Computed values

compound	symmetry	case	measured	theory	remark	result
Ti6HfAl	P-6m2	(0001) plane strained biaxially by +0.5%	-	PET-OMat-S (machine-learned potential)	-	energy relative to the unstrained cell 0.391 meV/atom; mean in-plane stress, positive in tension 0.714 GPa
LuCu4Al	Cmmm	-	-	DFT (r2SCAN)	-	volume 15 Å³/atom
CaLa2Se4	I-42d	-	-	r²SCAN+rVV10	-	lattice thermal conductivity in its best direction at 300 K by the Boltzmann equation in r2SCAN 1.53 W/(m K)
LaCuGa4	Cmcm	-	-	DFT (r2SCAN)	-	unscreened plasma energy of free electrons 4.59 eV; least unscreened plasma energy over polarisations 4.13 eV; lowest plasmon 13.77 eV; plasmonic quality −ε1/ε2 at 633 nm 0.48; sunlight absorbed by an opaque piece 29 %; daylight through a 10 nm film 18 %
DyCo3P2	Pmmn	-	-	DFT (r2SCAN)	-	mean Bader basin volume (Dy) 14.2 Å³; mean Bader basin volume (Co) 11.1 Å³; mean Bader basin volume (P) 14.9 Å³
Sc5Co4In	P4/mmm	-	-	DFT (r2SCAN)	-	elastic constant (C11) 177 GPa; elastic constant (C12) 39.2 GPa; elastic constant (C13) 58.6 GPa; elastic constant (C33) 152 GPa; elastic constant (C44) 62.5 GPa; elastic constant (C66) 59.8 GPa
LiMgTlO3	Imm2	-	-	DFT (r2SCAN)	-	density 7.062 g/cm³; mean distance to the nearest neighbour 2.095 Å; lattice constant a 3.185 Å; lattice constant b 4.263 Å; lattice constant c 9.824 Å; mean distance from the Tl site to its 6 nearest neighbours 2.280 Å
TiW3	Fm-3m	W(4f) photoemission peak, reference: tungsten, in space group 229	-	DFT (r2SCAN)	-	binding energy from the Fermi level 30.53 eV; binding energy shift -0.87 eV; initial state part of the shift -0.79 eV; screening part of the shift -0.08 eV
Ti2NbCN2	Imm2	-	-	PET-OMAD-S (machine-learned potential)	-	lowest optical phonon at the zone centre (negative if imaginary) 194.6 cm⁻¹
FrZnNiF6	Imma	-	-	r²SCAN+U shifted to the HSE06 gap	-	refractive index at long wavelengths 1.68; electronic permittivity 2.82; refractive index at 589 nm 1.74; birefringence at long wavelengths 0.107; birefringence at 589 nm 0.138; Abbe number 11
Zr2AgIn5	Pbam	-	-	DFT (r2SCAN)	-	states at the Fermi level 0.29 per eV per atom
Sr2BiV3O11	P-1	-	-	DFT (r2SCAN)	-	energy above hull 0.0 meV/atom; cohesive energy 5.72 eV/atom; density 4.82 g/cm³; formation energy with spin-orbit coupling -2.679 eV/atom
Hf0.61Zr0.32Y0.07O1.965 glass	-	-	-	r²SCAN+rVV10	a learned potential made the glass	harmonic heat capacity (100 K) 0.131 J/(g K); harmonic heat capacity (150 K) 0.199 J/(g K); harmonic heat capacity (200 K) 0.252 J/(g K); harmonic heat capacity (250 K) 0.292 J/(g K); harmonic heat capacity (300 K) 0.320 J/(g K); harmonic heat capacity (400 K) 0.357 J/(g K)
Ba2Au4InSi3	P-4m2	-	-	DFT (r2SCAN)	-	shear modulus 31.9 GPa; Young's modulus 84.5 GPa; Poisson ratio 0.32; density 9.34 g/cm³; hydrostatic bulk modulus 80.1 GPa; universal anisotropy index 0.30
perovskite SrFeO3	-	under uniaxial strain of +4.5% in the [001] direction	unstrained SrFeO3 (Pm-3m): saturation moment per atom = 0.7 μB (in a saturating field, 4 K, pulsed-field magnetization along [111])	r²SCAN+SOC	-	magnetic moment 0.8 μB/atom
Cu2ZnSnSe2S2	Fmm2	absolute temperature 300 K	-	DFT (r2SCAN)	-	lattice thermal conductivity (a) 7.2 W/(m K); lattice thermal conductivity (b) 8.1 W/(m K); lattice thermal conductivity (c) 6.2 W/(m K)